Computed values

With DFT (r2SCAN), we obtain for indium borate in Pnma, no. 62 a mean electron mass of 0.45 m_e. Calculations on calcite-type cadmium carbonate with PBE+D3 yield a bulk modulus of 98 GPa. Experiment gives it a bulk modulus of 98 GPa (powder, 295 K, X-ray P-V data to 7.3 GPa). With r2SCAN+U, we obtain for monoclinic strontium iron tungstate a Neel temperature of 18 K, a mean field temperature of 27 K, a Curie Weiss temperature of -37 K, a magnon bandwidth of 4.1 meV, a fastest magnon speed of 2.9 km/s and a slowest magnon speed of 2.3 km/s. As measured, it has a Néel temperature of 40 K. With r2SCAN+D3(BJ), we obtain for Nb1 S6 Sn2 in C2/m, no. 12 (-3% uniaxial strain parallel to [001]) a volume of 22 Å³/atom. With DFT (r2SCAN), we obtain for Sc6 Se5 Si1 (010) in C2/m, no. 12 (thickness t = 5.7 Å) a calculated band gap of 0.0 eV. With r2SCAN with HSE06 band edges, we obtain for F on O's site in Mg2(SeO3)F2 in Pnma (site 4c at 0.16 0.25 0.1, in the growth that favours it most) a formation energy with Fermi level at valence band top (charge +1) of -1.44 eV and a formation energy with Fermi level at valence band top (charge -1) of 5.37 eV. With r2SCAN with HSE06 band edges, we obtain for O-site Cl in N2 O3 Zr3 in Cm, no. 8 (2a (0.9, 0, 0.55)) a zero phonon line (hole capture at charge 0) of 3.33 eV, a relaxation energy (hole capture at charge 0) of 0.88 eV, an emission peak if radiative (hole capture at charge 0) of 2.45 eV and an emission width at 300 K (hole capture at charge 0) of 0.57 eV. Calculations on Ca2LaYTe4 in P2/m with r2SCAN+rVV10 yield a bulk modulus of 52 GPa. With rMS-RPBEl, we obtain for TiNi6Ge in P4/mmm an energy of formation of -0.4 eV/atom. Calculations on chromium(III) telluride in R-3, no. 148 with MS-B86bl yield a density of states within about 0.2 eV of the Fermi level of 0.218 states/eV per atom, a spin polarisation near the Fermi level of 80.30 % and a largest spin moment on one atom of 3.220 μB. When Cr2Te3 (trigonal, Cr-deficient NiAs-type, P-31c) is measured, the ordered moment is 2.6 μB (for Cr, neutron diffraction). Calculations on Fe1 Ir1 Mg2 O6 in R3, no. 146 with r2SCAN+U yield a calculated band gap with spin-orbit coupling of 0.00 eV. With r2SCAN+D3, we obtain for Ca3 Fe2 O12 Si3 in Ia-3d, no. 230 an energy of formation of -2.9 eV/atom. Experiment gives it a formation enthalpy of -5763.3 kJ/mol (andradite, 298 K, calorimetry and phase equilibria). With DFT (PBEsol), we obtain for InGa2SbAs2 in Cm an energy of formation of -0.2 eV/atom. With r2SCAN+rVV10, we obtain for Se4 Sr1 Y2 in Cmcm, no. 63 (at T = 600 K) a lattice thermal conductivity (a) of 1.3 W/(m K), a lattice thermal conductivity (b) of 1.1 W/(m K) and a lattice thermal conductivity (c) of 0.91 W/(m K). Calculations on a random solid solution of GdxCa1−xTiO3 (x = 0.875) in Pnma, no. 62 with hybrid DFT (HSE06) yield a calculated band gap of 1.4 eV. Calculations on Co8 Ru1 Se8 in Fm-3m, no. 225 with hybrid DFT (HSE06) yield a calculated band gap of 0.0 eV.